Simulation summary

VNb2TaO8 (P2/m) was studied in r2SCAN, where its density of states N(E) averaged over approximately EF ± 0.4 eV equals 0.326 states/eV per atom, its spin polarisation near the Fermi level equals 65.03 % and its largest single-site spin moment (m_max) equals 1.970 μB. Within r2SCAN, NaCa2Al2(PO4)2(OH)F4·2H2O (P2_1/m) is found to have an average volume per atom of 9.8 Å³ per atom. Measurements on NaCa2Al2(PO4)2(OH)F4·2H2O (P21/m) find a volume of 9.82 Å³/atom (diffraction). Within r2SCAN, CrNiPt3 (Cmcm) is found to have a compression modulus of 225 GPa. Within r2SCAN, Li3In(BO3)2 (P2_1/c) is found to have an energy above hull (E_hull) of 5 meV/atom, a cohesive energy Ec of 5.41 eV atom⁻¹ and a density of 3.60 g cm⁻³. Pt2GaSi2 (P6_3/mmc) was studied in r2SCAN, where its single-crystal elastic constant C11 equals 216 GPa, its single-crystal elastic constant C12 equals 166 GPa, its single-crystal elastic constant C13 equals 99.3 GPa, its single-crystal elastic constant C33 equals 328 GPa and its single-crystal elastic constant C44 equals 74.0 GPa. NiCu3 (Cmmm) was studied in r2SCAN, where its Ni 3d contribution to N(EF) in states per eV per Ni atom equals 0.88 and its Cu 3d contribution to N(EF) in states per eV per Cu atom equals 0.13. Within r²SCAN+D4, the (100) surface plane of Bi2SeS2 (P2_1/m) is found to have a specific surface energy of 0.21 J/m2. orthorhombic Cs2P3(111)/hexagonal MoSe2(0001) was studied in r²SCAN+rVV10, where its work of separation equals 0.309 J/m2, its shortest interatomic distance across the interface equals 3.49 angstrom and its interface dipole barrier equals -1.80 eV.